Calculated properties

Formula & Space group & experiment & Method & Remark & Result \\
\hline
LiAcPt$_{2}$Ge$_{2}$ & P$\bar{3}$m1, trigonal & - & DFT-r2SCAN & - & formation energy relative to the convex hull 9 meV atom⁻¹; cohesive energy E$_{c}$ 4.96 eV atom⁻¹; electronic density of states at the Fermi level N(E$_{F}$) 0.55 per eV per atom; unrenormalised electronic heat capacity coefficient 7.68 mJ/(mol K²); density ρ 10.78 g/cm³; energy of formation including the spin-orbit interaction -0.907 eV atom⁻¹ \\
Ca$_{3}$Pd$_{3}$Pt & Cmcm, orthorhombic & - & DFT-r2SCAN & - & formation energy relative to the convex hull 72 meV atom⁻¹; cohesive energy E$_{c}$ 4.18 eV atom⁻¹; electronic density of states at the Fermi level N(E$_{F}$) 0.42 per eV per atom; unrenormalised electronic heat capacity coefficient 6.93 mJ/(mol K²); density ρ 6.91 g/cm³; energy of formation including the spin-orbit interaction -0.700 eV atom⁻¹ \\
amorphous SiO$_{1.505}$N$_{0.33}$ & - & - & r2SCAN+rVV10 & a learned potential made the glass & vibrational entropy (300 K) 1.55 k_B per atom; vibrational zero-point energy 106 meV atom⁻¹ \\
FrAmTe4 & P4/nbm & - & r2SCAN+rVV10 & - & formation energy relative to the convex hull 10 meV atom⁻¹; electronic density of states at the Fermi level N(E$_{F}$) 0.49 per eV per atom; unrenormalised electronic heat capacity coefficient 6.84 mJ/(mol K²); density ρ 7.01 g/cm³; energy of formation including the spin-orbit interaction -0.990 eV atom⁻¹ \\
WSi & P213 & - & PET-OMAD-S (machine-learned potential) & - & softest optical mode frequency at q = 0 (negative if unstable) 102.5 1/cm; average linear thermal expansion coefficient at 300 K 6.969 10⁻⁶/K; mean Gruneisen parameter ⟨γ⟩ (300 K) 1.889; constant-pressure heat capacity at 300 K 44.86 J/(mol K); entropy at 298.15 K 56.56 J/(mol K) \\
LiEuGdSe3 & C2/m & - & r2SCAN+rVV10 & - & formation energy relative to the convex hull 11 meV atom⁻¹; cohesive energy E$_{c}$ 4.79 eV atom⁻¹; electronic density of states at the Fermi level N(E$_{F}$) 0.24 per eV per atom; unrenormalised electronic heat capacity coefficient 3.36 mJ/(mol K²); density ρ 6.18 g/cm³ \\
amorphous Fe$_{68}$Zr$_{6}$B$_{26}$ (at.%) & - & - & DFT-r2SCAN & a learned potential made the glass & vibrational entropy (300 K) 2.86 k_B per atom; vibrational zero-point energy 52.3 meV atom⁻¹ \\
La$_{2}$SnTe & C2/c, monoclinic & - & r2SCAN+rVV10 & - & formation energy relative to the convex hull 11 meV atom⁻¹; cohesive energy E$_{c}$ 5.04 eV atom⁻¹; electronic density of states at the Fermi level N(E$_{F}$) 0.17 per eV per atom; unrenormalised electronic heat capacity coefficient 1.64 mJ/(mol K²); density ρ 6.24 g/cm³; energy of formation including the spin-orbit interaction -1.431 eV atom⁻¹ \\
Cu$_{2}$CTe$_{3}$ & P2$_{1}$/m, monoclinic & - & PET-MAD, harmonic, on a structure that the potential relaxed and DFT didn't & - & edge ratio ν$_{high}$/ν$_{low}$ of the lowest-lying vibrational band gap predicted by an ML potential (1 for a gapless spectrum) 1; MLIP zero-point energy E$_{ZPE}$ 44.7 meV atom⁻¹; vibrational contribution to the entropy at T = 298 K (ML potential) 239.4 J/(mol K) \\
Cs$_{2}$Pd$_{3}$Te$_{4}$ & Fmmm, orthorhombic & - & r2SCAN+rVV10 & - & vibrational entropy at 50 K 93.6 J/(mol K); vibrational entropy at 100 K 200.7 J/(mol K); vibrational entropy at 200 K 338.4 J/(mol K); vibrational entropy at 298 K 424.8 J/(mol K); vibrational entropy at 600 K 579.6 J/(mol K); vibrational entropy at 1000 K 693.0 J/(mol K) \\
YCuSb$_{2}$ & P4/nmm, tetragonal & - & DFT-r2SCAN & - & electronic part of the specific heat 0.8 J/(mol K) \\
K$_{4}$MnS$_{4}$ & P4$_{2}$/nmc, tetragonal & - & r2SCAN+rVV10 & - & formation energy relative to the convex hull 57 meV atom⁻¹; cohesive energy E$_{c}$ 3.35 eV atom⁻¹; electronic density of states at the Fermi level N(E$_{F}$) 0.19 per eV per atom; unrenormalised electronic heat capacity coefficient 4.05 mJ/(mol K²); density ρ 2.23 g/cm³ \\
Y$_{4}$TlS$_{2}$ & Cmcm, orthorhombic & - & r2SCAN, quasi-harmonic to first order, at constant pressure, with the electrons' part, if any & - & heat capacity at constant pressure at 300 K (r2SCAN) 169.4 J/(mol K) \\
Sc$_{6}$PS$_{5}$ & C2/m, monoclinic & - & DFT-r2SCAN & - & formation energy relative to the convex hull 1 meV atom⁻¹; cohesive energy E$_{c}$ 5.60 eV atom⁻¹; electronic density of states at the Fermi level N(E$_{F}$) 0.44 per eV per atom; unrenormalised electronic heat capacity coefficient 12.4 mJ/(mol K²); density ρ 3.56 g/cm³ \\
K$_{2}$PdO$_{2}$ & Immm, orthorhombic & - & DFT-r2SCAN & - & constant-volume heat capacity at 50 K 28.0 J/(mol K); constant-volume heat capacity at 100 K 63.0 J/(mol K); constant-volume heat capacity at 200 K 95.0 J/(mol K); constant-volume heat capacity at 298 K 108.5 J/(mol K); constant-volume heat capacity at 600 K 120.0 J/(mol K); constant-volume heat capacity at 1000 K 123.0 J/(mol K) \\
LaCrOS$_{2}$ & Pnma, orthorhombic & volume = 17.41 Å³/atom (diffraction) & DFT-r2SCAN & - & average atomic volume at 300 K 17.87 Å3/atom; theoretical density at a temperature of 300 K 5.04 g/cm³; bulk modulus K$_{0}$ in the static approximation 97 GPa; inverse compressibility at 0 K 95 GPa; inverse compressibility at 300 K 92 GPa; heat capacity at constant pressure (T = 300 K) 110.0 J/(mol K) \\